Computed values

We ran r²SCAN on HfSnO4 (hafnium tin oxide) in I-4m2 (at 600 K) and found that its frequency at 50% cumulative lattice thermal conductivity is 78 1/cm and its frequency at 90% cumulative lattice thermal conductivity is 245 1/cm.
We ran PBEsol on the (10-10) surface of Ti2Cr2AlC3 in P63/mmc and found that its work function Φ is 4.30 eV.
We ran r²SCAN+rVV10 on Na2PaPuTe4 (sodium protactinium plutonium telluride) in P2/m and found that its volume magnetization μ_0M is 0.32 T and its spin polarisation at the Fermi level is 100 %.
We ran r²SCAN+rVV10 on a-HfZrBaOx (Hf:Zr:Ba = 79:15:6) (remark: a learned potential made the glass) and found that its density is 8.55 g/cm³.
We ran r²SCAN on MoAl3 intermetallic in C2/m and found that its G-modulus is 107 GPa, its Young's modulus E is 259 GPa, its Poisson's ratio is 0.21, its density is 4.91 g/cm³, its incompressibility K is 147 GPa and its universal anisotropy factor A_U is 0.33.
When C5H4N2O3S2 in P-1 (at 1 GPa) is calculated with rVV10, the volume per atom is 10.4 A^3/atom. When C5H4N2O3S2 (P-1) at ambient pressure is measured, the volume is 11.38 Å³/atom (293 K, diffraction).
We ran r²SCAN+rVV10 on C26H26Cl4P2W in P-1 and found that its energy above the hull (EAH) is 128 meV atom⁻¹, its cohesive energy is 4.91 eV/atom, its density is 1.89 g/cm³ and its formation energy per atom including spin-orbit coupling is -0.128 eV/atom.
When C8H20AuF6N4P in C2/m (at 3 GPa) is calculated with rVV10 (remark: doubtful), the m_h* (harmonic average over directions) is 2.659 m0.
We ran r²SCAN on BaZnAsF in P4/nmm and found that its orientationally averaged clamped-ion permittivity is 6.95.
When Ca2MgPt3Ge4 (calcium magnesium platinum germanide) in P-4m2 is calculated with r²SCAN, the ρ × λ (worst axis) is 17.5 ×10⁻¹⁶ Ω m².
We ran r²SCAN+SOC on CB electrons in Ba3Sc2TeO9 in P63mc and found that its S at carrier concentration 1e+18 cm⁻³ and T = 900 K is -632 μV K⁻¹, its S at carrier concentration 1e+19 cm⁻³ and T = 900 K is -434 μV K⁻¹, its S at carrier concentration 1e+20 cm⁻³ and T = 900 K is -241 μV K⁻¹ and its S at carrier concentration 1e+21 cm⁻³ and T = 900 K is -76 μV K⁻¹.
When 4H-Ge is calculated with HSE06, the lowest zone-centre optic mode frequency (negative when imaginary) is 52.54 1/cm.